Calculated properties

crystal & symmetry & theory & remark & result & measured \\
\hline
PtV2Se6 & C2/m & PBEsol+DMFT & - & Sommerfeld constant 35.406 mJ/(mol K²) & - \\
W$_3$Te$_4$S$_2$ & P3m1 & r²SCAN+rVV10 & - & formation energy relative to the convex hull 112 meV atom⁻¹; energy of cohesion 4.87 eV/atom; total DOS at the Fermi energy 0.05 per eV per atom; band value of the electronic specific heat coefficient 1.17 mJ/(mol K²); calculated density 8.82 g/cm³; E$_{form}$ (SOC) -0.242 eV/atom & - \\
LaCu$_2$Al & P6$_3$/mmc & r²SCAN & - & formation energy relative to the convex hull 8 meV atom⁻¹; energy of cohesion 4.17 eV/atom; total DOS at the Fermi energy 0.70 per eV per atom; band value of the electronic specific heat coefficient 6.64 mJ/(mol K²); calculated density 6.12 g/cm³ & - \\
samarium platinum silicide (SmPt2Si2) & P4/nmm & r²SCAN & 4f levels left out & formation energy relative to the convex hull 0.0 meV atom⁻¹; total DOS at the Fermi energy 0.45 per eV per atom; band value of the electronic specific heat coefficient 5.25 mJ/(mol K²); calculated density 11.33 g/cm³; E$_{form}$ (SOC) -1.165 eV/atom & Sommerfeld coefficient = 350 mJ/(mol K²) (roughly, in the antiferromagnetic phase, below 1 K, from the specific heat, on a single crystal) \\
CaRhIrAl$_2$ & P4/nmm & r²SCAN & - & formation energy relative to the convex hull 61 meV atom⁻¹; energy of cohesion 5.22 eV/atom; total DOS at the Fermi energy 0.34 per eV per atom; band value of the electronic specific heat coefficient 4.05 mJ/(mol K²); calculated density 7.18 g/cm³; E$_{form}$ (SOC) -0.840 eV/atom & - \\
Er$_2$NiAs$_2$ & P6$_3$/mmc & r²SCAN & - & formation energy relative to the convex hull 27 meV atom⁻¹; total DOS at the Fermi energy 0.22 per eV per atom; band value of the electronic specific heat coefficient 2.55 mJ/(mol K²); calculated density 9.05 g/cm³ & - \\
Ga$_2$Hf$_5$N$_3$ & R$\bar{3}$m & r²SCAN & - & formation energy relative to the convex hull 49 meV atom⁻¹; energy of cohesion 6.53 eV/atom; total DOS at the Fermi energy 0.30 per eV per atom; band value of the electronic specific heat coefficient 7.0 mJ/(mol K²); calculated density 12.22 g/cm³; E$_{form}$ (SOC) -1.342 eV/atom & - \\
Zr$_7$In$_3$N$_2$ & Cmmm & r²SCAN & - & formation energy relative to the convex hull 72 meV atom⁻¹; energy of cohesion 5.60 eV/atom; total DOS at the Fermi energy 0.52 per eV per atom; band value of the electronic specific heat coefficient 14.8 mJ/(mol K²); calculated density 7.33 g/cm³ & - \\